ordered Mg$_{0.5}$Zn$_{0.5}$F$_2$ (space group I4$_1$md) by DFT (PBEsol) => average ε$_∞$ 2.266, orientation-averaged linear thermal expansion coefficient α$_L$(300 K) 8.810 ×10⁻⁶ K⁻¹, Grüneisen constant γ at 300 K 0.903, heat capacity at constant pressure (300 K) 63.48 J/(mol K), S_298.15 66.18 J/(mol K), n$_{avg}$ (long-wavelength limit, mean over directions) 1.506; vs experiment: Mg0.5Zn0.5F2 (phase not stated): refractive index 1.4 (single crystal, at 589 nm, in the basal plane)
LiAgF3 (space group Pca21) by PET-OMat, harmonic, on a structure that the potential relaxed and DFT didn't => upper-to-lower edge frequency ratio of the lowest phonon band gap (machine-learning potential, 1 if no gap) 1, zero-point energy from a machine-learned potential 43.6 meV per atom, vibrational contribution to the entropy at T = 298 K (ML potential) 140.5 J/(mol K)
Li$_2$ZnO$_2$ (space group Fdd2) by a learned potential, harmonic, on a structure that the potential relaxed and DFT didn't => upper-to-lower edge frequency ratio of the lowest phonon band gap (machine-learning potential, 1 if no gap) 1.12, zero-point energy from a machine-learned potential 72.7 meV per atom, vibrational contribution to the entropy at T = 298 K (ML potential) 80.5 J/(mol K)
PtO2 (space group P-3m1) by PET-MAD, harmonic (on a structure that the potential relaxed and DFT didn't) => upper-to-lower edge frequency ratio of the lowest phonon band gap (machine-learning potential, 1 if no gap) 1.48, zero-point energy from a machine-learned potential 76.0 meV per atom, vibrational contribution to the entropy at T = 298 K (ML potential) 51.3 J/(mol K), constant-volume heat capacity C$_V$ at 298 K (MLIP, harmonic approximation) 53.1 J/(mol K)
matlockite-type BaFI by DFT (PBEsol) => lowest zone-center optical phonon frequency (negative if imaginary) 65.50 cm⁻¹, orientation-averaged linear thermal expansion coefficient α$_L$(300 K) 25.10 ×10⁻⁶ K⁻¹, Grüneisen constant γ at 300 K 1.710, heat capacity at constant pressure (300 K) 74.88 J/(mol K), S_298.15 127.44 J/(mol K)
B2 nickel monoaluminide (NiAl) (space group Pm$\bar{3}$m) by PET-OMAD-S (machine-learned potential) => orientation-averaged linear thermal expansion coefficient α$_L$(300 K) 14.06 ×10⁻⁶ K⁻¹, Grüneisen constant γ at 300 K 2.074, heat capacity at constant pressure (300 K) 45.90 J/(mol K), S_298.15 52.90 J/(mol K); vs experiment: linear thermal expansion coefficient 14.8 10⁻⁶/K (mean up to 800 C), heat capacity 10.984 cal/(mol K) (298 K), standard entropy 54.1 J/(mol K) (cubic, 298 K)
magnesium antimonate (MgSb2O6) (space group P4$_2$/mnm) by a learned potential, harmonic, at constant volume, on a structure that the potential relaxed and DFT didn't => constant-volume heat capacity C$_V$ at 298 K (MLIP, harmonic approximation) 155.7 J/(mol K)
Mg$_2$InSbN$_4$ (space group Pmn2$_1$) by a learned potential, harmonic, at constant volume, on a structure that the potential relaxed and DFT didn't => constant-volume heat capacity C$_V$ at 298 K (MLIP, harmonic approximation) 144.0 J/(mol K)
InMo$_3$Te$_3$ (space group P6$_3$/m) by a learned potential, quasi-harmonic to first order, at constant pressure, on a structure that the potential relaxed and DFT didn't => C$_p$ at 300 K (MLIP) 170.8 J/(mol K)
BaPtP (space group P$\bar{6}$m2) by PBEsol, harmonic, at constant volume => harmonic C$_v$(298 K) from PBEsol 71.4 J/(mol K)
Li2NbSe2Br (space group P63/mmc) by r²SCAN+rVV10, harmonic, at constant volume => C$_v$ (r2SCAN, harmonic, T = 298 K) 137.4 J/(mol K)
rock-salt SnSb (space group Fm-3m) by PET-OMAD-S (machine-learned potential) => orientation-averaged linear thermal expansion coefficient α$_L$(300 K) 18.98 ×10⁻⁶ K⁻¹, Grüneisen constant γ at 300 K 2.152, heat capacity at constant pressure (300 K) 50.84 J/(mol K), S_298.15 92.64 J/(mol K); vs experiment: SnSb (phase not stated): linear thermal expansion coefficient 15.8 10⁻⁶/K (298 K)
ordered Mg$_{0.25}$Zn$_{0.75}$Te (space group P$\bar{4}$3m) by PET-OMAD-S (machine-learned potential) => orientation-averaged linear thermal expansion coefficient α$_L$(300 K) 6.650 ×10⁻⁶ K⁻¹, Grüneisen constant γ at 300 K 0.661, heat capacity at constant pressure (300 K) 47.94 J/(mol K), S_298.15 80.86 J/(mol K)
LiYPd$_2$Bi$_2$ (space group P6$_3$/mmc) by a learned potential, harmonic, at constant volume, on a structure that the potential relaxed and DFT didn't => constant-volume heat capacity C$_V$ at 298 K (MLIP, harmonic approximation) 143.4 J/(mol K)
rock-salt sodium iodide (NaI) by DFT (PBE) => orientation-averaged linear thermal expansion coefficient α$_L$(300 K) 45.84 ×10⁻⁶ K⁻¹, Grüneisen constant γ at 300 K 1.784, heat capacity at constant pressure (300 K) 52.72 J/(mol K), S_298.15 101.12 J/(mol K); vs experiment: linear thermal expansion coefficient 45 10⁻⁶/K (300 K), Grüneisen parameter 1.59 (298.15 K, thermodynamic), heat capacity 52.5 J/(mol K) (cubic, single crystal), standard entropy 98.5 J/(mol K) (298 K)
yttrium oxide (Y2O3) (space group R$\bar{3}$c) by PBEsol, harmonic, at constant volume => harmonic C$_v$(298 K) from PBEsol 102.0 J/(mol K); vs experiment: Y2O3 (Ia-3): heat capacity 103 J/(mol K) (298 K)
diamond (carbon) (C) by DFT (PBE) => orientation-averaged linear thermal expansion coefficient α$_L$(300 K) 1.098 ×10⁻⁶ K⁻¹, Grüneisen constant γ at 300 K 0.769, heat capacity at constant pressure (300 K) 6.373 J/(mol K), S_298.15 2.419 J/(mol K); vs experiment: linear thermal expansion coefficient 1 10⁻⁶/K (293 K, selected literature value), Grüneisen parameter 1.1 (diamond, 298 K, from expansion), heat capacity 1.46 cal/(mol K) (diamond, 298.16 K), standard entropy 0.566 cal/(mol K) (diamond, 298 K)
TaTiC$_2$ (space group R$\bar{3}$m) by PET-OMAD-S (machine-learned potential) => lowest zone-center optical phonon frequency (negative if imaginary) 184.2 cm⁻¹, orientation-averaged linear thermal expansion coefficient α$_L$(300 K) 7.256 ×10⁻⁶ K⁻¹, α$_{⊥c}$(300 K) 7.366 ×10⁻⁶ K⁻¹, linear thermal expansion coefficient parallel to the c axis at 300 K 7.037 ×10⁻⁶ K⁻¹, Grüneisen constant γ at 300 K 2.002, heat capacity at constant pressure (300 K) 72.20 J/(mol K)
BeInAlTe$_4$ (space group I$\bar{4}$) by PBEsol, harmonic => highest phonon frequency calculated with PBEsol 476 cm⁻¹, largest imaginary phonon frequency from PBEsol (shown as negative, 0 if none) 0 cm⁻¹, lowest ω$_{opt}$(Γ) (PBEsol, negative if imaginary) 58 cm⁻¹, harmonic C$_v$(298 K) from PBEsol 160.3 J/(mol K), mean vibration frequency ⟨ω⟩ of indium atoms with the PBEsol functional 115 cm⁻¹, PBEsol rms displacement of In along one axis at 298 K 0.119 Å
HfZr2 (space group P6/mmm) by PET-OMAD, quasi-harmonic to first order, at constant pressure (on a structure that the potential relaxed and DFT didn't) => C$_p$ at 300 K (MLIP) 73.5 J/(mol K)
Cu4SiAs2P6 (space group P-1) by a learned potential, quasi-harmonic to first order, at constant pressure, on a structure that the potential relaxed and DFT didn't => C$_p$ at 300 K (MLIP) 286 J/(mol K)
CaB$_2$C$_2$ (space group I4/mcm) by PBEsol, quasi-harmonic to first order, at constant pressure, with the electrons' part, if any => isobaric heat capacity C$_p$ at 300 K (PBEsol) 70.0 J/(mol K)
PbAs2O6 (space group P-31m) by PET-OMAD-S (machine-learned potential) => lowest zone-center optical phonon frequency (negative if imaginary) 80.80 cm⁻¹, orientation-averaged linear thermal expansion coefficient α$_L$(300 K) 7.713 ×10⁻⁶ K⁻¹, Grüneisen constant γ at 300 K 1.077, heat capacity at constant pressure (300 K) 165.96 J/(mol K), S_298.15 178.47 J/(mol K)
ordered Ge$_{0.125}$Si$_{0.875}$ (space group P$\bar{4}$m2) by DFT (PBEsol) => lowest zone-center optical phonon frequency (negative if imaginary) 101.4 cm⁻¹, orientation-averaged linear thermal expansion coefficient α$_L$(300 K) 2.869 ×10⁻⁶ K⁻¹, Grüneisen constant γ at 300 K 0.469, heat capacity at constant pressure (300 K) 20.41 J/(mol K), S_298.15 21.05 J/(mol K)